sodium lithium selenide (NaLi7Se4) (P-43m) by DFT (PBEsol) → lattice thermal conductivity (κxx + κyy + κzz)/3 at room temperature 4.761 W m⁻¹ K⁻¹, average κL at room temperature (isotopically pure) 4.879 W m⁻¹ K⁻¹, average ε∞ 4.350, direction-averaged n(0) 2.086, refractive index difference ne − no 0.000
lanthanum hydride (La3H8) (Immm) by r2SCAN+rVV10 → maximum plasma frequency over all directions 2.95 eV, plasma frequency anisotropy (ωp,max − ωp,min) 1.48 eV
lutetium titanium niobium oxide (LuTiNbO6) (R3) by r2SCAN meta-GGA → magnetic moment per atom 0.00 μ_B/atom
calcium gallium nitride (Ca6GaN5) (P6_3/mcm), fixed Sr6GaN5 cell by r2SCAN+D3(BJ) → electron band mass 0.33 m₀
NiAl3 (P-6m2) by DFT-LDA → N(E) within ~0.2 eV of EF 0.418 states/eV per atom
KTaS3 (Pm-3m) by r2SCAN meta-GGA → N(E) within ~0.2 eV of EF 0.294 states/eV per atom
thallium iron sulfide (TlFeS2) (C2/m) by r2SCAN+rVV10 → largest atom-resolved magnetic moment 3.14 μ_B, μ0M 0.00 T, magnetic energy difference ΔE = E_other − EFM (lowest-energy other order) -554 meV per magnetic atom [experiment: ordered moment 1.85 μB (for Fe, moment perpendicular to chain)]
alpha-BiB3O6 (C2) by HSE06 hybrid DFT → ion-clamped dielectric constant 3.08, lowest optical phonon frequency ω_opt(Γ) 124 cm⁻¹, highest phonon frequency at Γ with the non-analytical term correction 1553 cm⁻¹ [experiment: electronic permittivity 3.3 (monoclinic, single crystal, along c, 300 K, polarized IR reflectivity)]
Tb-Ni-Al compound Tb2NiAl6 (I4/mmm) by r2SCAN meta-GGA → mass density 5.16 g cm⁻³, energy relative to competing phases 58 meV/atom, density of states at the Fermi energy 0.41 per eV per atom
BaHf(BO3)2 (R-3) by r2SCAN, at 300 K with vibrations → mean atomic volume at room temperature (r²SCAN, lattice vibrations included) 13.13 Å^3/atom [experiment: BaHf(BO3)2 (R3c): volume 13.00 Å³/atom (295 K, diffraction)]
Lu2RuZn (P4/mmm) by r2SCAN with the coupling to phonons → r2SCAN Sommerfeld coefficient 7.42 mJ/(mol K²)
wurtzite ZnS (P63mc), at 7.5 GPa by DFT (PBEsol) → electron band mass 0.19 m₀ [experiment: ZnS (P63mc) at ambient pressure: electron mass 0.28 m_e (experimental value quoted from Madelung's 1992 compilation)]